Calculated properties

At the DFT-r2SCAN level, monoclinic AlNbO4 in C2/m shows an a-axis lattice thermal conductivity at room temperature (r2SCAN, phonon BTE) of 14.73 W m-1 K-1, a κ_ph(300 K) parallel to b from the Peierls–Boltzmann equation at the r²SCAN level of 21.16 W m-1 K-1, a c-axis κ_lat at room temperature from first-principles Boltzmann transport (r²SCAN) of 15.19 W m-1 K-1, a mean free path above which phonons carry half of the heat at room temperature (Boltzmann transport, r²SCAN) of 76.0 nm, a direction-averaged phonon thermal conductivity of the isotopically pure crystal at room temperature from the Boltzmann transport equation with r2SCAN of 17.07 W m-1 K-1 and a four-phonon scattering fraction for heat-carrying modes at room temperature from the Boltzmann transport equation with r2SCAN of 3.4 %. When AlNbO4 (C2/m) is measured, the thermal conductivity is 2 W/(m K) (polycrystal, 90.6% dense, 298 K, laser flash with DSC heat capacity).
At the DFT-r2SCAN level, Ga3PtCe in I4mm shows a N(E_F) including spin-orbit coupling of 0.64 per eV per atom.
According to vdW-DF2, InSiTe3 in P-31m has an atomic volume of 35.9 A^3/atom.
At the DFT-r2SCAN level, the (20-21) surface of CaAl2Si2-type BaCd2As2 in P-3m1 shows a specific surface energy of 0.52 J/m^2.
According to r²SCAN+rVV10, PbI2(0001) on Sb2S3(100) has a work of separation per unit area of 0.179 J/m^2, a minimum distance across the interface d_min of 3.74 angstrom and an interfacial dipole of -0.0716 eV.
According to r²SCAN+U, K4Mn3F10 in I4/mmm has a minimum Mn–F interatomic distance of 2.09 angstrom and a minimum K–F interatomic distance of 2.57 angstrom.
According to DFT-r2SCAN, substitutional Zn on Ge or Si sites at the Si0.5Ge0.5/Ge(001) interface (1.55×10¹⁴ per cm²) (remark: the alloy is an ordered stand-in) has a substitutional impurity energy on the germanium site in the bulk region of Si0.5Ge0.5, referenced to the principal interface site of 0.41 eV and a substitutional impurity energy on the silicon site in the bulk region of Si0.5Ge0.5, referenced to the principal interface site of 0.35 eV.
At the DFT-r2SCAN level, InScZnS3 in Cmcm shows an electron DOS effective mass of 3.3 m_e, an effective density of states for electrons at room temperature of 1.5e+20 per cm³, an E_CB2 − E_CB1 of 0.00 eV, a m_h* of 0.65 m_e, a valence band DOS mass of 0.74 m_e and a hole effective density of states (Nv) at room temperature of 1.6e+19 per cm³.
At the DFT-r2SCAN level, FeRu on Al2O3 (remark: a learned potential made the glass) shows a vacuum WF of the gate electrode with the dielectric removed of 4.516 eV and an unrelaxed interfacial separation energy per unit area of 1.454 J/m^2.
According to DFT-r2SCAN, Au3Tm3Sb4 in I-43d (at 600 K) has a phonon frequency below which 50% of the heat is carried of 25 1/cm and a phonon frequency below which 90% of the heat is carried of 68 1/cm.
At the DFT-r2SCAN level, Zr4Ga5Al in P4/m shows an EFG V_zz (Zr) of -4.29 ×10²¹ V/m², a η_Q(Zr) of 0.76, an absolute value of the nuclear quadrupole coupling constant of zirconium of 18.2 MHz, a highest pure quadrupole resonance frequency of zirconium of 5.02 MHz, an EFG V_zz (Al) of -2.60 ×10²¹ V/m² and a η_Q(Al) of 0.00.
At the r²SCAN + SOC level, AuPdNi in Cmcm shows a Ni orbital moment for magnetization along the c axis of 0.057 μB and a Ni orbital magnetic moment (spin quantization axis along a) of 0.056 μB.
According to DFT-r2SCAN, CoTm2Ge2 in C2/m has an elastic shear modulus of 64.2 GPa, a modulus of elasticity of 159 GPa, a Poisson's ratio σ of 0.24, a density ρ of 9.58 g/cm3, a K of 100 GPa and a universal anisotropy index A^U of 0.10.
According to DFT-r2SCAN, Ir3LaBa2O12 in R-3m has a minimum Ir–O interatomic distance of 1.87 angstrom, a minimum Ba–O interatomic distance of 2.55 angstrom and a minimum La–O interatomic distance of 2.59 angstrom.
At the DFT-r2SCAN level, MoTa4Ti in C2/m (+1.5% uniaxial strain along [100]) shows a lowest optical-branch frequency at the BZ center (negative for an imaginary mode) of 101.0 1/cm.
At the r²SCAN+U level, RhCu3Rb2F12 in R-3m shows an absolute value of the nuclear quadrupole coupling constant of copper of 113 MHz, a highest pure quadrupole resonance frequency of copper of 56.7 MHz, an EFG V_zz (Rh) of 22.2 ×10²¹ V/m² and a η_Q(Rh) of 0.12.
According to DFT-r2SCAN, a small hole polaron in Zn3LaAs3 in Pnma (remark: no self-trapped carrier was found) has an E_trap of 0.00 eV.
According to DFT-HSE06, the (10-10) face of Ru2PtBa6O12Cl2 in P-3m1 (outermost layer Ba3OCl, subsurface O, from the bulk band edges) has an E_vac − E_VBM of 4.46 eV.
At the DFT-PBEsol level, IrCo5Ti6 in Immm (+2% uniaxial strain along [010]) shows a lattice parameter a of 4.173 angstrom, a b lattice parameter of 6.054 angstrom, a c-axis lattice parameter of 12.50 angstrom, a density ρ of 8.142 g/cm3, a mean nearest-neighbor separation of 2.550 angstrom and a distance from iridium to the closest atom in its first coordination shell of 2.607 angstrom.
At the rVV10+SOC level, the (001) face of VNbB in I4/mmm (6.5 Å film) shows an average DOS within approximately ±0.2 eV of the Fermi level of 0.747 states/eV per atom.
At the DFT-r2SCAN level, MnPt6Cu in P4/mmm shows an atomic volume of 14.7 A^3/atom.
According to DFT-r2SCAN, Pb3Zr2TiO9 in Cm (remark: signs depend on the cell's orientation) has a linear EO (Pockels) coefficient r21 of 3.51 pm/V, a linear EO (Pockels) coefficient r62 of -2.98 pm/V, a linear EO (Pockels) coefficient r31 of 0.81 pm/V and a linear EO (Pockels) coefficient r13 of -0.42 pm/V.
At the Boltzmann equation in r²SCAN level, Ba6ThO8 in Fm-3m shows a wave-like tunneling fraction of the lattice thermal conductivity at room temperature from the Boltzmann transport equation with r2SCAN of 24.00 %, a κ_L anisotropy (max/min) at room temperature from the r²SCAN phonon BTE of 1.00, a r2SCAN BTE phonon thermal conductivity κ_ph in the direction of poorest heat conduction at room temperature of 1.58 W m-1 K-1, a mean fractional phonon linewidth at room temperature from r²SCAN Boltzmann transport calculations of 7.85 %, a directionally averaged lattice thermal conductivity κ_L at room temperature from the r2SCAN phonon BTE of 1.58 W m-1 K-1 and a r²SCAN κ_l,avg at room temperature and grain size d = 20 nm of 1.15 W m-1 K-1.
At the r²SCAN shifted to the HSE06 gap level, EuNa2SiO4 in I-42m shows a zero-frequency electronic refractive index of 1.67, a clamped-ion dielectric permittivity ε(∞) of 2.80, a refractive index at a wavelength of 589 nm of 1.70, a birefringence Δn at long wavelengths of 0.038, a Δn(589 nm) of 0.038 and a V-number of 34.